DFT results

With r2SCAN meta-GGA, we obtain for TaRu2P (space group Cmcm) an unscreened Drude plasma frequency ħω_p of 2.94 eV, a minimum principal-axis bare plasma energy ħω_p,min of 2.32 eV, an opaque-surface solar absorptance α_sol of 41 %, a visible light transmittance of a 10 nm film of 16 %, a spectral extent of optical hyperbolicity of 0.00 eV and an average interband contribution to Im(ε) in the 800–2500 nm range of 42.
With r2SCAN meta-GGA, we obtain for Al₂BN₃ (space group Cc, monoclinic) a unit cell dimension a of 5.031 Å, a lattice parameter b of 8.808 Å, a lattice constant c of 5.006 Å, a density of 3.366 g cm⁻³, an average nearest-neighbor distance of 1.689 Å and a lattice angle β of the conventional cell of 108.2 degrees.
Calculations on Ti4InAlC2 (space group P-6m2) with r2SCAN meta-GGA yield a ħω_p of 3.73 eV, an rms electron group velocity at E_F of 5.16 ×10⁵ m/s, a figure of merit ρ_0λ of 18.5 ×10⁻¹⁶ Ω m², a min. plasma freq. of 1.79 eV, a maximum plasma energy ħω_p of 4.39 eV and a resistivity × MFP along the best axis of 13.4 ×10⁻¹⁶ Ω m².
Calculations on Be2Pb5S5Se2 (space group Cm) with SevenNet-l3i5 (machine-learned potential) yield a frequency of the lowest Γ-point optical mode (negative values denote imaginary frequencies) of 25.76 1/cm.
With r2SCAN meta-GGA, we obtain for Nb₂O₆Sb (space group C2/c, monoclinic) a density of states at the Fermi energy of 0.13 per eV per atom.
Calculations on BiS₃Sb₂ScTe₃ (space group Pm, monoclinic) with r2SCAN+D3(BJ) yield an average electron effective mass of 0.46 m₀.
With r2SCAN meta-GGA, we obtain for NiSiTa (space group F-43m, cubic) (-1% (001) biaxial strain) a density of 10.06 g cm⁻³, an average nearest-neighbor distance of 2.430 Å, a d_min(Ni–first shell) of 2.430 Å, a longest Ni bond length in the first coordination shell of 2.430 Å and an ε_⊥ (normal to the (001) plane) of 1.029 %.
With DD-r2SCANH with spin-orbit coupling, we obtain for sodium metaniobate (NaNbO₃) (space group Pna2₁, orthorhombic) a calculated VBM–CBM gap of 4.53 eV. Experiment gives NaNbO3 (Pbcm) a band gap of 3.78 eV (295 K, spectroscopic ellipsometry).